MgBeSn2P4 (I-4, no. 82), small electron polaron by r2SCAN meta-GGA (remark: no self-trapped carrier was found) -> energy gain upon self-trapping 0.00 eV
Ba2Ag2NpS5 (C2/m, no. 12), at T = 300 K by r²SCAN+rVV10 -> κL along a in a single 100 nm grain 0.97 W/m·K, b-axis lattice thermal conductivity of a single 100 nm grain 1.8 W/m·K, phonon thermal conductivity in the c direction inside one 100 nm grain 0.72 W/m·K
zircon-type hafnium silicate, O vacancy by HSE06 hybrid DFT -> (2+/1+) double donor level above the valence band 2.98 eV, (2+/1+) double donor level below the conduction band 4.25 eV, (1+/0) donor level above the valence band 3.08 eV, (1+/0) donor level below the conduction band 4.16 eV
Zr2Ni2Sn (P4/mbm, no. 127), (201) surface plane, outermost layer Ni, subsurface Zr by r2SCAN meta-GGA -> perpendicular relaxation of the outermost nickel atoms away from the slab's central plane -0.21 angstrom
IrBiP (P2_1/c, no. 14), mobile electrons by HSE06 with spin–orbit coupling -> (S²σ/τ)_max at room temperature subject to abs(S) ≥ 100 μV/K 6.0 ×10¹⁰ W/(m K² s), (S²σ/τ)_max at T = 600 K subject to abs(S) ≥ 100 μV/K 22 ×10¹⁰ W/(m K² s)
RuCoIr6 (P4/mmm, no. 123), under 2.5 GPa by DFT (PBEsol) -> cell volume per atom 13 Å^3/atom
ZnBeSi2N4 (I-4), Li on Zn's site, in the growth that favours it most by r²SCAN with HSE06 band edges (remark: further charges may be stable) -> defect formation energy E^f for a mid-gap Fermi level 1.01 eV
cubic perovskite SrVO3 by r²SCAN+rVV10 -> shear modulus 118 GPa, Young's modulus of elasticity 296 GPa; vs measured: shear modulus 90 GPa, Young's modulus 224 GPa
Sc6Pd5Ag (Immm, no. 71) by r2SCAN meta-GGA -> plasma energy 5.78 eV, rms Fermi velocity ⟨v_F²⟩^(1/2) 6.03 ×10⁵ m/s, electrical resistivity times electron MFP 9.26 ×10⁻¹⁶ Ω m², smallest intraband plasma frequency 5.51 eV, ħω_p (max) 6.02 eV, product of bulk resistivity and mean free path (ρ0λ) along the optimal axis 8.65 ×10⁻¹⁶ Ω m²
ScAl2N3 (Imm2, no. 44) by HSEsol -> cell volume per atom 11 Å^3/atom
ordered CuInSe1.5S0.5 (C2, no. 5), Mg at the In position, at the chemical potential limit most favorable to the defect by r²SCAN with HSE06 band edges -> defect formation energy E^f for a mid-gap Fermi level 0.52 eV
BiITe/WSSe vdW heterojunction by r²SCAN+rVV10 with HSE06 band edges -> barrier height for electrons going from WSSe to BiITe -1.29 eV
Bi2Cu2O2SeS (P4mm, no. 99) by r2SCAN meta-GGA -> low-frequency dielectric constant 104
C2/m CuAl(001) on Pm-3m KMgF3(100) by r²SCAN+rVV10 (remark: this method failed a lab check: work of separation) -> work of separation per unit area 0.734 J m-2
amorphous Al2O3–Y2O3 (61 mol% Al2O3, 39 mol% Y2O3) by r²SCAN+rVV10 (remark: a learned potential made the glass) -> density 4.034 g/cm3, Young's modulus of elasticity 121.858 GPa, average coordination number of the cations 5.229, mean bond distance 2.045 angstrom, formation energy E_f -3.483 eV per atom
SrMgGe2 (Pnma, no. 62) by r2SCAN meta-GGA -> wavelength of the dip in reflectivity 580 nm, reflectivity at the dip wavelength 40 %